Calculated properties

With PBE, we obtain for BaPtTe in P63/mmc a calculated density of 8.59 g/cm3, an energy relative to the most stable decomposition products of 79 meV atom⁻¹, a cohesive energy of the solid of 4.41 eV atom⁻¹ and an electronic density of states at the Fermi level N(E$_F$) of 0.11 per eV per atom.

With r2SCAN, we obtain for tetragonal YCu$_2$Sn$_2$ in P4/nmm a solar absorption efficiency of a flat surface of 41 %, a −ε′/ε″ (300 nm) of 0.36, a reflectance (300 nm) of 52 % and a daylight transmittance at a film thickness of 10 nm of 19 %.

Calculations on trigonal LaAl$_2$Ge$_2$ in P-3m1 with r2SCAN yield a volume of 22 Å3/atom. Experiment gives LaAl2Ge2 (P-3m1) a volume of 22.43 Å³/atom (diffraction).

Calculations on hexagonal diamond silicon (+1% biaxial strain in the (0001) plane) with spline MEAM (force field) yield a total energy per atom referenced to zero strain of 2.674 meV atom⁻¹ and an average in-plane normal stress (+ tensile, − compressive) of 2.183 GPa.

With RPBE against the same structure, we obtain for orthorhombic chromium(III) borate in Pnma (compare: structure) an E − E$_{ref}$ (RPBE, ref: lower-energy structure in the trial report) of 40 meV atom⁻¹.

With r2SCAN, we obtain for rhombohedral Mn$_3$NiSi$_4$ in R3 a heat of formation of -0.3 eV atom⁻¹.

With vdW-DF3-opt2, we obtain for tetragonal HoPt$_4$Au$_2$Hg in I4/mmm a heat of formation of -0.5 eV atom⁻¹.

Calculations on tetragonal GaAl$_2$BN$_4$ in I-42m with PET-OMat-S (machine-learned potential) yield a stiffness matrix element C44 of 194.0 GPa, a ν$_{VRH}$ of 0.224, a H$_V$ (empirical estimate) of 21.95 GPa, a longitudinal sound speed in the polycrystalline material of 9.940 km s⁻¹, a shear sound speed (polycrystalline) of 5.929 km s⁻¹ and a Debye temperature from elastic wave velocities of 920.5 K.

With PBEsol, we obtain for Hf3NbC4 in Pm-3m an electron-phonon-coupling-weighted log-average phonon energy of 34.7 meV, an intrinsic London penetration depth of 46 nm, a clean-limit coherence length of 1482 nm and a λ$_{ep}$⟨(ħω)²⟩ of 932 meV².

With PBE, we obtain for orthorhombic V$_2$B$_2$As in Cmmm a calculated density of 6.30 g/cm3, an energy relative to the most stable decomposition products of 314 meV atom⁻¹, a cohesive energy of the solid of 5.63 eV atom⁻¹ and an electronic density of states at the Fermi level N(E$_F$) of 0.84 per eV per atom.

With PET-OMat-S+D3(BJ) (machine-learned potential), we obtain for rhombohedral YInN$_2$ in R-3m a lowest Γ-point phonon frequency excluding acoustic modes (imaginary reported as negative) of 85.09 cm-1.

Calculations on defect chalcopyrite cadmium gallium selenide with TASK yield a calculated energy difference ΔE$_g$ between the smallest direct and fundamental band gaps in TASK of 0.00 eV.

With PBE, we obtain for tetragonal Fe$_2$Ni$_2$H in P4/mmm a magnetic moment per atom of 1.3 μB/atom.

With r2SCAN, we obtain for orthorhombic Sc$_2$Pt in Pnma an imaginary part of the interband dielectric function averaged over 800–2500 nm of 28.0, a spectrally averaged (700–1350 nm) volume-normalised absorption of a small nanosphere in water of 6.4 μm² per μm³ and a spectrally averaged (400–700 nm) volume-normalised absorption of a small nanosphere in water of 18.6 μm² per μm³.

With PBE, we obtain for Ti$_2$AlC MAX phase (+1.5% biaxial strain in the (0001) plane) a calculated electronic band gap of 0.0 eV. Measurements on unstrained Ti2AlC (MAX phase, P63/mmc) find a band gap of 0 eV (a metal, no gap).

With GW (G0W0 from PBE), we obtain for orthorhombic ordered Hf$_{0.5}$Zr$_{0.25}$Ti$_{0.25}$O$_2$ in Pmm2 a calculated minimum direct energy gap of 3.990 eV.

With r2SCAN, we obtain for orthorhombic CaPdIn$_4$ in Cmcm a volume of 24 Å3/atom.

Calculations on tetragonal Ca$_{11}$Si$_4$O$_{18}$S in I4/mmm with r2SCAN with independent particles and HSE06's gap, where absorption reaches 1 per μm yield an optical absorption edge taken at α = 1 μm⁻¹ of 5.14 eV.

Calculations on SrAgO2 in P4/mmm with r2SCAN yield a calculated density of 6.37 g/cm3, an energy relative to the most stable decomposition products of -7 meV atom⁻¹, a cohesive energy of the solid of 4.25 eV atom⁻¹ and an electronic density of states at the Fermi level N(E$_F$) of 0.15 per eV per atom.

Calculations on orthorhombic lanthanum tantalum oxynitride in Ima2 with HSE06 yield a volume of 13 Å3/atom.

Calculations on SnGeS2 in Cm with PET-OMat-S (machine-learned potential) yield a volume of 23 Å3/atom.

With rigid-ion Morse (force field), we obtain for rhombohedral ordered MgSn$_{0.5}$Ge$_{0.5}$O$_3$ in R3 a lowest Γ-point phonon frequency excluding acoustic modes (imaginary reported as negative) of 194.3 cm-1.

Calculations on Ir2GaSi in Fm-3m with r2SCAN yield a heat of formation of -0.3 eV atom⁻¹.

Calculations on tetragonal LaCd$_4$ in I4/mmm with r2SCAN yield a magnetic moment per atom of 0.0 μB/atom.

With PBEsol, we obtain for hafnium nickel tin half-Heusler an incompressibility of 139 GPa.

With PET-OMAD-S (machine-learned potential), we obtain for cubic LiHgP in F-43m a volume of 19 Å3/atom.

Calculations on Mn5O8 in C2/m with r2SCAN+U yield a relative volume change on filling with lithium of 7.2 %, an average Li insertion potential vs. Li metal of 2.75 V, an avg. E$_{bind}$ of interstitial Li of 2.75 eV atom⁻¹, a lithium uptake in atoms per formula unit of 1 and an energy of the Li-filled structure relative to competing phases of 31 meV atom⁻¹.

With HSE06 with spin-orbit coupling, we obtain for cubic ThNH in F-43m a calculated electronic band gap of 3.0 eV.

Calculations on tetragonal LiRhIrGa$_4$ in P4/mmm with r2SCAN yield a magnetic moment per atom of 0.0 μB/atom.

With r2SCAN, we obtain for monoclinic LaAlSnS$_4$ in P2$_1$ a magnetic moment per atom of 0.0 μB/atom.

Calculations on CsRbCl2F2 in I4mm with at 0 K, r2SCAN yield a maximum clamped Pockels coefficient r^S of 11.84 pm/V, a maximum clamped electro-optic figure of merit n³r of 75.2 pm/V and a maximum clamped electro-optic figure of merit n³r/ε (ε along the field) of 5.60 pm/V.

Calculations on rhombohedral boron monoselenide in R-3m with r2SCAN yield a shear modulus of elasticity of 31 GPa and an elastic modulus (E) of 72 GPa.